alpha-quartz BeF2 (P3121) / PBEsol / lowest zone-center optical phonon frequency (negative if imaginary) 87.06 cm^-1 / linear thermal expansion coefficient perpendicular to the c axis at room temperature 30.46 ×10⁻⁶ K⁻¹ / heat-capacity-weighted average of the mode Grüneisen parameters at room temperature 0.670 / constant-pressure heat capacity at room temperature 51.45 J/(mol K) / entropy S at T = 298.15 K 54.33 J/(mol K) [expt.: heat capacity = 51.84 J/(mol K) (298.15 K, adiabatic calorimetry), standard entropy = 53.4 J/(mol K) (298.15 K, evaluated compilation); BeF2 (amorphous): linear thermal expansion coefficient = 6.8 10⁻⁶/K (300 to 500 K, glass, below Tg)]
antifluorite disodium selenide (Na2Se) / LDA / lowest zone-center optical phonon frequency (negative if imaginary) 169.0 cm^-1 / α_V/3 (300 K) 24.43 ×10⁻⁶ K⁻¹ / heat-capacity-weighted average of the mode Grüneisen parameters at room temperature 1.308 / constant-pressure heat capacity at room temperature 73.62 J/(mol K) / entropy S at T = 298.15 K 108.03 J/(mol K)
Ti3RbO5N (C2/m, monoclinic) / a learned potential, harmonic, on a structure that the potential relaxed and DFT didn't / ω_upper/ω_lower of the lowest phonon gap (MLIP, 1 if none) 1 / E_ZP (ML potential) 70.2 meV atom⁻¹ / MLIP vibrational entropy S_vib at 298 K 192 J/(mol K)
muriate of potash (KCl) / PBE / α_V/3 (300 K) 39.55 ×10⁻⁶ K⁻¹ / heat-capacity-weighted average of the mode Grüneisen parameters at room temperature 1.597 / constant-pressure heat capacity at room temperature 51.44 J/(mol K) / entropy S at T = 298.15 K 84.90 J/(mol K) [expt.: linear thermal expansion coefficient = 36.5 10⁻⁶/K (rocksalt), Grüneisen parameter = 1.39, heat capacity = 51.3 J/(mol K) (298 K), standard entropy = 82.59 J/(mol K) (sylvite, 298 K)]
HgHo (Pm-3m, cubic) / r2SCAN, harmonic / upper bound over lower bound of the lowest forbidden phonon frequency range (DFT-r2SCAN, 1 if there is none) 1 / zero-point energy E_ZP from r2SCAN phonons 12.8 meV atom⁻¹ / r2SCAN vibrational entropy at 298 K 109.2 J/(mol K)
AuAgLi2O4 (P4_2/mnm, tetragonal), element: Li / PBEsol, harmonic / ratio of upper to lower edge frequency of the lowest phonon band gap (PBEsol, 1 if no gap) 1 / E_ZPE from PBEsol phonons 70.3 meV atom⁻¹ / vibrational contribution to the entropy at T = 298 K from DFT-PBEsol 147.2 J/(mol K) / constant-volume heat capacity at 298 K (PBEsol, harmonic approximation) 148.0 J/(mol K) / average Li vibrational frequency (PBEsol) 441 cm^-1 / one-dimensional root mean square displacement of lithium atoms at 298 K (PBEsol) 0.110 Å
Sn2PbGeTe4 (R3m, rhombohedral), temperature: 300 / PET-OMAD, anharmonic (SCPH), at 300 K (on a structure that the potential relaxed and DFT didn't) / MLIP-based SCPH volume V at room temperature 30.73 Å³ per atom / lattice vibrational entropy at room temperature (SCPH, ML force field) 403.2 J/(mol K)
D022-Ga3Ti / PBEsol / entropy S at T = 298.15 K 129.20 J/(mol K)
PdNiMg2Sb2 (P-4m2, tetragonal) / PBEsol, harmonic, at constant volume / constant-volume heat capacity at 298 K (PBEsol, harmonic approximation) 141.0 J/(mol K)
Au2InSn3 (Pn-3m) / r2SCAN, harmonic / upper bound over lower bound of the lowest forbidden phonon frequency range (DFT-r2SCAN, 1 if there is none) 1 / zero-point energy E_ZP from r2SCAN phonons 15.9 meV atom⁻¹ / r2SCAN vibrational entropy at 298 K 301.8 J/(mol K)
ilmenite-type zinc metasilicate (ZnSiO3) / PBEsol / entropy S at T = 298.15 K 71.95 J/(mol K) [expt.: ZnSiO3 (phase not stated): standard entropy = 21.4 cal/(mol K) (298 K)]
K4BrCl3 (Pm-3m, cubic) / PET-OMAD-S (machine-learned potential) / α_V/3 (300 K) 41.23 ×10⁻⁶ K⁻¹ / heat-capacity-weighted average of the mode Grüneisen parameters at room temperature 1.664 / constant-pressure heat capacity at room temperature 207.20 J/(mol K) / entropy S at T = 298.15 K 353.04 J/(mol K)